Calculations on a holmium-for-calcium substitution in monoclinic Ca3ZrSi2O9 [P2_1/c, no. 14] (site 4e at 0.12 0.17 0.09, in the growth that favours it most) with r²SCAN with HSE06 band edges (remark: further charges may be stable) yield a charge-state +1 formation energy (EF at the VB maximum) of -4.13 eV, a charge-state 0 formation energy (EF at the VB maximum) of 0.77 eV and a charge-state -1 formation energy (EF at the VB maximum) of 7.71 eV. Calculations on the Nb 3d5/2 core level of Nb2P4O15 [P21] with HSE yield a VBM-referenced binding energy (BE) of 203.11 eV. Calculations on Ni substituting for Au in Y2IrAuC [P4/mmm] (25% Ni) with GGA-PBEsol yield a density of states within about 0.4 eV of the Fermi energy of 0.408 states/eV per atom. With derived from AMSET without the carriers' screening of phonons (r²SCAN's bands fitted to HSE06's, with spin-orbit coupling), and from the phonons' Boltzmann equation (r²SCAN+rVV10), we obtain for orthorhombic Bi2Se3 [Pnma] a dimensionless figure of merit at 900 K, optimized over hole concentration, with the phonon thermal conductivity scaled from 300 K of 1.015. With v2-sregTM, we obtain for the (101) surface of PtIn4 [P4/nbm] (4.3 Å film) (remark: doubtful) a density of states within about 0.2 eV of the Fermi energy of 0.495 states/eV per atom. With HSE, we obtain for C on O's site in beta-Ga2O3 [C2/m] a metastable donor level (+/0) above Ev of 1.90 eV and a metastable donor level (+/0) below Ec of 2.28 eV. Calculations on hexagonal ZnS(10-10) [4H polytype] on a monoclinic ScTaO4(11-1) substrate with r²SCAN+rVV10 with HSE06 band edges yield a VBM of ZnS relative to ScTaO4 of 2.19 eV and a CBM of ZnS relative to ScTaO4 of -0.157 eV. With r²SCAN+D3(BJ), we obtain for trigonal TaWSSe3 [P-3m1, no. 164] (at 4 GPa) a unit-cell edge length a of 3.297 Å, a unit-cell edge length c of 24.59 Å, a density of 9.093 g/cc, an average distance from each atom to its closest neighbor of 2.504 Å, a shortest center-to-vertex distance in the W coordination polyhedron of 2.421 Å and a maximum distance from W to its first-shell neighbors of 2.528 Å. With r²SCAN+rVV10, we obtain for cubic LaZn(110) covered by β-W(110) an ideal work of separation (W_sep) of 3.51 J m-2, a minimum interfacial distance of 2.52 Å and a work function difference (W minus LaZn) of 0.847 eV. Calculations on orthorhombic Ir3Si4(100)/orthorhombic PbZrO3(011) with r²SCAN+rVV10 with HSE06 band edges (remark: this method failed a lab check: a barrier's change between two metals on one substrate) yield a Schottky barrier to the conduction band of 0.910 eV and a Schottky barrier to the valence band of 2.62 eV. Calculations on orthorhombic Ca2GeN [Cmcm, no. 63] with r²SCAN yield a lightness in the CIE L*a*b* color space of 75, a colour parameter a* of -3, a CIE b* of 12 and a C* (CIELAB color) of 13. Calculations on orthorhombic Y3TaO7(100) on a tetragonal CuAlS2(110) substrate with r²SCAN+rVV10 with HSE06 band edges yield a VBM of Y3TaO7 relative to CuAlS2 of -1.29 eV and a CBM of Y3TaO7 relative to CuAlS2 of 0.644 eV. Calculations on monoclinic BiGa2AlSe6 [C2/c, no. 15] with r²SCAN+rVV10 yield an Al a-axis RMS displacement at 298 K of 0.154 Å, a b-axis RMS displacement of Al at 298 K of 0.125 Å, an rms displacement of Al along c at 298 K of 0.124 Å, a Se a-axis RMS displacement at 298 K of 0.157 Å, a b-axis RMS displacement of Se at 298 K of 0.142 Å and an rms displacement of Se along c at 298 K of 0.151 Å. Calculations on orthorhombic ScTiAu6 [Pmm2, no. 25] with r²SCAN yield a plasma energy ħω_p of 3.89 eV, a √⟨v_F²⟩ of 5.50 ×10⁵ m/s, a ρ0λ product of 19.3 ×10⁻¹⁶ Ω m², a smallest principal plasma frequency of 3.04 eV, a maximum plasma frequency of 4.45 eV and an electrical resistivity times electron mean free path (ρ·λ) for transport along the best axis of 15.2 ×10⁻¹⁶ Ω m². With r²SCAN+rVV10, we obtain for orthorhombic Bi2MgSnO8 [Imm2, no. 44] a shear modulus μ of 73 GPa and an elastic modulus (E) of 188 GPa. Calculations on Zr6WPt [I4/mmm] (at 1.5 GPa) with r²SCAN yield a lowest zone-center optical phonon frequency (negative if imaginary) of 100.9 1/cm. Calculations on monoclinic Ca2Ni2Al3 [C2/m, no. 12] with r²SCAN yield a Ca 3d contribution to N(EF) in states per eV per Ca atom of 0.31, a Ni 3d contribution to N(EF) in states per eV per Ni atom of 0.32 and an Al 3p contribution to N(EF) in states per eV per Al atom of 0.34. Calculations on Pb substituting for Al in MnAlSi [P4/nmm] (1 in 8) with PET-OMat-S (machine-learned potential) yield a substitution energy of 2.02 eV. Calculations on monoclinic HgSbI [C2/m, no. 12] with r²SCAN+rVV10 yield a V/N of 35.2 Å^3/atom. Calculations on monoclinic Tl2BiScS4 [P2/m, no. 10] with r²SCAN+rVV10 yield an average electron effective mass of 0.27 m_e. With r²SCAN, we obtain for hexagonal Mg5Au3 [P6_3/mcm, no. 193] a Fermi-level density of states g(EF) in the presence of SOC of 0.36 per eV per atom. With r²SCAN, we obtain for hexagonal Rb3Co2H9 [P6_3/mmc, no. 194] a V/N of 14.9 Å^3/atom. With HSE, we obtain for orthorhombic Ba2GaTeS5 [Cmc2_1, no. 36] a calculated band gap including spin-orbit coupling of 0.00 eV. With r²SCAN+rVV10 with HSE06 band edges, we obtain for tetragonal KAlF4(001) on a tetragonal K2PdCl4(001) substrate a VBM of KAlF4 relative to K2PdCl4 of -3.04 eV and a CBM of KAlF4 relative to K2PdCl4 of 3.61 eV. With GGA-PBEsol, we obtain for cubic nickel monogermanide (NiGe) [P2_13, no. 198] a V/N of 12.6 Å^3/atom. Experiment gives NiGe (Pnma) a volume of 13.40 Å³/atom (diffraction). Calculations on tetragonal CsTlOsO4 [I-4, no. 82] with r²SCAN+rVV10 yield an energy spacing of the two uppermost valence bands of 1.00 eV. Calculations on Zn3V2TeO10 [P21/c] with r²SCAN yield a main component Vzz of the EFG tensor at Te of -49.8 ×10²¹ V/m² and an asymmetry parameter of the electric field gradient at Te of 0.31. With r²SCAN, we obtain for CoGeAs [P21/c] a V/N of 15.1 Å^3/atom. Calculations on orthorhombic SrYCuTe2Se [Cmcm, no. 63] (at 300 K) with r²SCAN+rVV10 yield a phonon thermal conductivity in the a direction inside one 100 nm grain of 2.0 W/(m K), a lattice thermal conductivity along the b axis within a single 100 nm grain of 0.97 W/(m K) and a lattice thermal conductivity κL of an individual 100 nm crystallite along the c axis of 1.4 W/(m K). Calculations on TiZr2S5Se [Cm] (-1.5% biaxial strain in the (001) plane) with PBE0 yield a calculated direct band gap of 1.991 eV and a 50th-percentile optical transition energy of 5.130 eV. With rVV10, we obtain for trigonal TiSnTaSe6 [P3m1, no. 156] a V/N of 24.2 Å^3/atom. Calculations on monoclinic Ag2In2SiS6 [Cc, no. 9] with r²SCAN yield an average phonon frequency of the Ag atoms of 63 1/cm, an average phonon frequency of the In atoms of 120 1/cm, an average phonon frequency of the Si atoms of 397 1/cm and an average phonon frequency of the S atoms of 249 1/cm.